Simulation summary

Within r²SCAN+U, orthorhombic RbCeMnO$_4$ (space group Imma) is found to have a hull distance of 264 meV atom⁻¹ and a density of 5.11 g/cm^3.

Within r²SCAN, a substitutionally disordered alloy of Zn$_{0.633}$Mg$_{0.367}$O (space group P6$_3$mc) is found to have a heat of mixing of -3.6 meV atom⁻¹, a regular-solution coefficient of the mixing energy of -0.031 eV per shared site, a density of 4.66 g/cm^3 and a relative excess volume V^E/V$_{Vegard}$ of 0.1 %.

P31c Si3N4(10-10) on Fm-3m PbTe(110) was studied in r²SCAN+rVV10, where its work per unit area to separate the interface into two free surfaces equals 1.21 J m-2, its shortest film–substrate distance equals 2.24 Å and its dipole-induced potential shift at the interface equals 0.10 eV.

Within PET-OMat-S (machine-learned potential), VSn2O6 (space group P42/mnm) (remark: not the ground state) is found to have a shear modulus (VRH average) of 88.52 GPa, a Hill-averaged Young's modulus of 229.5 GPa, a C11 of 231.0 GPa, a C12 of 162.3 GPa, a C13 of 138.0 GPa and a C33 of 371.6 GPa.

Within r²SCAN+rVV10, monoclinic Tl$_4$ThSe$_4$ (space group C2/m) is found to have an electron effective mass of 0.82 m₀.

Within r²SCAN, with independent particles, tetragonal LiTb$_2$Bi$_4$ (space group P$\bar{4}$m2) is found to have a film extinction coefficient at 193 nm of 1.99 and a refractive index n of the film at 193 nm of 1.04.

Ir-193 Mossbauer data on hexagonal Sr$_2$Ir$_7$In$_{12}$ (space group P$\bar{6}$) was studied in r²SCAN, where its average isomer shift relative to Ir metal equals 0.03 mm/s.

a film of Cu(001) on N-terminated TaN(11$\bar{2}$1) (ε-TaN type) was studied in r²SCAN+rVV10, where its reversible work per unit area to separate the interface into two free surfaces equals 2.49 J m-2, its effective work of adhesion min(W$_{sep}$, 2γ_metal) equals 2.49 J m-2, its contact angle equals 76 ° and its film–substrate separation equals 1.40 Å.

tetragonal NbNiZn$_2$ (space group I4/mmm) was studied in r²SCAN+SOC, where its Ni orbital magnetic moment (spin quantization axis along c) equals 0.041 μ_B and its nickel orbital moment m$_{orb}$ for S ∥ a equals 0.028 μ_B.

TlCuThTe3 (space group Cmcm) was studied in r²SCAN+rVV10, where its thorium electric field gradient (V$_{zz}$) equals 1.70 ×10²¹ V/m², its η$_Q$(Th) equals 0.30, its absolute value of the nuclear quadrupole coupling constant of thorium equals 128 MHz and its max. NQR freq. (Th) equals 37.8 MHz.

tetragonal Y$_5$AsTe$_4$ (space group I4/mmm) was studied in r²SCAN+rVV10, where its ΔE$_f$ equals -1.6 eV/atom.

Within r²SCAN, tetragonal LiFeBr$_4$ (space group I$\bar{4}$) (on the lattice of LiFeCl4) is found to have a lowest optical phonon frequency at Γ (imaginary shown as negative) of 58.19 cm^-1.

trigonal Sc$_2$Ru$_4$Al$_3$ (space group P$\bar{3}$m1) was studied in r²SCAN, where its R(450 nm) equals 46 %, its R(550 nm) equals 48 %, its R(633 nm) equals 56 % and its R(650 nm) equals 57 %.

Within DFT-LDA, orthorhombic GaVS$_4$ (space group Pnc2) is found to have an average DOS within approximately ±0.4 eV of the Fermi level of 0.455 states/eV per atom.

Within EAM (force field), monoclinic Fe$_3$Pt$_8$ (space group C2/m) is found to have a lowest optical phonon frequency at Γ (imaginary shown as negative) of 55.42 cm^-1.

orthorhombic Ba$_3$SiO (space group Imma) was studied in GW (G0W0 from HSE06), where its computed lowest direct bandgap equals 0.52 eV, its Z$_{VBM}$ equals 0.71, its QP renormalization factor Z$_{CBM}$ equals 0.73, its computed E$_g$^SOC equals 0.52 eV and its computed direct band gap with SOC equals 0.52 eV. Experimentally, Ba3SiO (orthorhombic inverse perovskite, Pnma) has a band gap of 0.62 eV (ceramic, 300 K, diffuse reflectance).

tetragonal Ba$_4$In$_2$Te$_2$Se$_5$ (space group P4/mbm) was studied in Boltzmann equation in r²SCAN+rVV10, where its off-diagonal share of the lattice thermal conductivity at room temperature from r2SCAN Boltzmann transport equals 12.00 %, its lattice thermal conductivity anisotropy ratio κ$_{max}$/κ$_{min}$ at room temperature (BTE, r2SCAN) equals 1.02, its lattice thermal conductivity along the least conductive direction at room temperature (BTE, r2SCAN) equals 1.00 W m-1 K-1, its average phonon linewidth-to-frequency ratio at room temperature from the Boltzmann transport equation with r2SCAN equals 1.80 % and its κ$_l$,avg (300 K, phonon BTE, r2SCAN) equals 1.01 W m-1 K-1.

A substitutionally disordered alloy of Sc$_{0.733}$Ca$_{0.267}$S (space group Fm$\bar{3}$m) was studied in r²SCAN, where its mean atomic volume equals 19 Å^3/atom.

monoclinic CsRb$_2$CrCl$_6$ (space group P2$_1$/c) was studied in r²SCAN+U+rVV10, where its n(Cl 3p) per atom summed over filled states equals 5.6 and its centroid of the occupied Cl 3p PDOS (E$_{VBM}$ = 0) equals -1.25 eV.

Within r²SCAN, tetragonal MgIn$_4$ (space group I4/m) is found to have a color coordinate L* of 96, a color coordinate a* of 0.00, a CIELAB b* (+ yellow, − blue) of 0.00 and a C*$_{ab}$ of 0.00.

Within LDA (VWN), hexagonal InSn (space group P6$_3$/mmc) (remark: doubtful) is found to have a mean carrier speed at the Fermi energy of 10.14 10⁵ m/s.

trigonal Ba$_2$Mn$_2$AlF$_{11}$ (space group P3$_2$) was studied in r²SCAN+U, where its aluminum electric field gradient (V$_{zz}$) equals 1.49 ×10²¹ V/m², its η$_Q$(Al) equals 0.39, its absolute value of the nuclear quadrupole coupling constant of aluminum equals 5.27 MHz and its max. NQR freq. (Al) equals 1.54 MHz.

Within vdW-DF2, Na2PbSnCl6 (space group R3) is found to have a directional harmonic mean hole mass ⟨1/m$_h$*⟩⁻¹ of 1.542 m₀.

A neutral Mo-on-Al antisite (next to 7 Al, 3 Cu and 2 Mo) in TaMoCuAl8 (space group Cm) (33-atom cell, from the pure elements) was studied in HSE (remark: doubtful: it includes the strain energy of another functional's geometry), where its formation energy E$_f$ equals 1.2 eV.

AlP(110) on LaAsTe(001) was studied in r²SCAN+rVV10 with HSE06 band edges, where its barrier height for holes going from the film to the substrate equals -1.32 eV and its barrier height for electrons going from the substrate to the film equals 0.492 eV.

Within HSE, monoclinic Bi$_2$TeO$_5$ (space group P2$_1$/c) is found to have a computed lowest direct bandgap of 3.15 eV, a computed E$_g$^SOC of 2.88 eV and a computed direct band gap with SOC of 2.89 eV. Measurements on Bi2TeO5 (Aem2) find a band gap of 3.21 eV.

Within r²SCAN, orthorhombic Ti$_4$BN$_2$ (space group Cmcm) is found to have an average QTAIM atomic volume of Ti of 9.5 Å^3, an average QTAIM atomic volume of B of 16.0 Å^3 and an average QTAIM atomic volume of N of 11.3 Å^3.

hexagonal IrZn$_2$Si (space group P6$_3$/mmc) was studied in r²SCAN, where its bare Drude plasma energy equals 5.70 eV, its minimum principal-axis bare plasma energy ħω_p,min equals 2.59 eV, its lowest plasmon frequency equals 18.14 eV, its solar energy absorption of an opaque layer equals 50 %, its VLT (10 nm film) equals 38 % and its spectral extent of optical hyperbolicity equals 0.26 eV.

Ca5Au2Ga2 (space group Cmce) was studied in r²SCAN, where its bare Drude plasma energy equals 2.64 eV, its minimum principal-axis bare plasma energy ħω_p,min equals 2.49 eV, its lowest plasmon frequency equals 3.59 eV, its width of the transparency window above the plasmon equals 0.00 eV, its quasi-static Q$_{LSPR}$ (−ε$_1$/ε$_2$) at 633 nm equals 0.49 and its solar energy absorption of an opaque layer equals 39 %.

Within mTASK, trigonal RaMgSbH (space group P3m1) (remark: doubtful) is found to have a directional harmonic mean hole mass ⟨1/m$_h$*⟩⁻¹ of 0.485 m₀.

Within r²SCANh, alpha-SnO (space group P4/nmm) is found to have a magnetic moment per atom of 0.0 Bohr magnetons per atom.

monoclinic ScSnF$_5$ (space group C2/c) was studied in r²SCAN, where its average net Bader charge per Sc atom equals 2.27 e, its average net Bader charge per Sn atom equals 1.65 e and its average net Bader charge per F atom equals -0.78 e.